Q: What does DFT-r2SCAN give for TiRh5 in P4/mmm?
A: The volume is 13.9 Å³ per atom.

Task: estimate the DFT-r2SCAN result for the Sc-Ni-Pt-Ga compound ScNiPtGa in P-3m1, #164.
Answer: volume 15.7 Å³ per atom

Q: What does DFT-r2SCAN give for AlGaNAs in Pmm2 (Pmm2 order with 44% unlike pairs)?
A: The volume is 16.1 Å³ per atom.

Task: estimate the r2SCAN+rVV10 result for potassium palladium arsenide (KPdAs) in C2/m, #12.
Answer: volume 25.1 Å³ per atom

Q: What does DFT-r2SCAN give for Cs2KSrPb2PoC2O6F3 in P3m1, #156?
A: The volume is 21.0 Å³ per atom.

Task: estimate the r2SCAN+rVV10 result for cadmium zinc tin nitride (CdZn3Sn4N8) in P-4, #81.
Answer: volume 13.9 Å³ per atom

Task: estimate the PET-OMat-S (machine-learned potential) result for calcium lanthanum indium sulfide (Ca2LaInS4) in P2/m, #10 ((001)-plane biaxial strain: -2.4%).
Answer: volume 25.1 Å³ per atom

Q: What does DFT-HSE06 give for LaK2SbTe3S in Pm, #6?
A: The volume is 35.6 Å³ per atom.

Task: estimate the DFT-r2SCAN result for ZnPdLa2As2O2 in P-4m2, #115.
Answer: volume 18.8 Å³ per atom

Q: What does DFT-PBEsol give for lanthanum gallium nitride (LaGaN2) in P3_121, #152?
A: The volume is 14.9 Å³ per atom.

Q: What does PET-OMat-S (machine-learned potential) give for NiCuZnAl in F-43m?
A: The volume is 12.5 Å³ per atom.

Task: estimate the PET-MAD-S 1.6 (machine-learned potential) result for potassium strontium tantalum oxide (K2SrTa2O7) in I4/mmm, #139 (-1% axial strain in the [110] direction).
Answer: volume 14.3 Å³ per atom
When unstrained K2SrTa2O7 (I4/mmm) is measured, the volume is 14.42 Å³/atom (diffraction).

Q: What does DFT-r2SCAN give for the Ba-Rh-Pd compound Ba4RhPd in P2_1/c, #14?
A: The volume is 42.9 Å³ per atom.

Task: estimate the DFT-r2SCAN result for GeSiO4 in Cmmm, #65 ((010)-plane biaxial strain: +1.6%).
Answer: volume 8.8 Å³ per atom

Task: estimate the r2SCAN+rVV10 result for Ba2HgO2At2 in C2/m.
Answer: volume 29.9 Å³ per atom

Task: estimate the DFT-r2SCAN result for the Ca-Zr-Ir compound Ca2ZrIr3 in P6_3/mmc, #194.
Answer: volume 19.4 Å³ per atom

Task: estimate the r2SCAN+rVV10 result for rhodium copper germanide (Rh2CuGe) in P4/mmm, #123.
Answer: volume 13.0 Å³ per atom

Task: estimate the r2SCAN+rVV10 result for Am2OI3 in C2/m, #12.
Answer: volume 32.1 Å³ per atom

Q: What does r2SCAN+U give for Y4CoCr3O12 in P-1?
A: The volume is 10.8 Å³ per atom.

Q: What does DFT-r2SCAN give for wolframite-type MnMoO4 in P2/c?
A: The volume is 11.3 Å³ per atom.
As measured, MnMoO4 (C2/m) has a volume of 14.23 Å³/atom (diffraction).

Task: estimate the DFT-HSE06 result for Hf2CSn MAX phase in P63/mmc.
Answer: volume 17.3 Å³ per atom

Q: What does DFT-r2SCAN give for TlBS3 in Cc, #9?
A: The volume is 22.1 Å³ per atom.
In experiments on TlBS3 (P21/c), the volume is 21.44 Å³/atom (diffraction).

Q: What does LC-ωPBE give for Rb4Br3I in Cmmm, #65?
A: The volume is 44.2 Å³ per atom.

Q: What does SevenNet-0 (machine-learned potential) give for scandium hafnium nitride (Sc3Hf5N8) in R-3m, #166?
A: The volume is 11.6 Å³ per atom.